First-principles data

NaCaAcCl6 (space group P-31c, trigonal) by r2SCAN+rVV10 -> volume 29.4 Å³/atom
SeO2 (space group P1, triclinic) by MACE-MPA-0+D3(BJ) (machine-learned potential) -> volume 16.2 Å³/atom; vs experiment: SeO2 (P42/mbc): volume = 14.65 Å³/atom (173 K, diffraction)
CaLaGa4 (space group F-43m, cubic) by r2SCAN+SOC -> volume 21.0 Å³/atom
NbFeP (space group Pnma, orthorhombic) by r²SCAN -> volume 12.6 Å³/atom
CaScAu2Ga2 (space group P-3m1, trigonal), 8 GPa by PET-OMAD-S (machine-learned potential) -> volume 17.8 Å³/atom
La3MgIn (space group Cmcm) by r²SCAN -> volume 32.8 Å³/atom
VIr2Zn (space group P4/mmm, tetragonal), 8 GPa by DFT-LDA -> volume 12.9 Å³/atom
SrAg2SnS4 (space group I222, orthorhombic), -0.8% axial strain in the [010] direction by BLYP -> volume 27.6 Å³/atom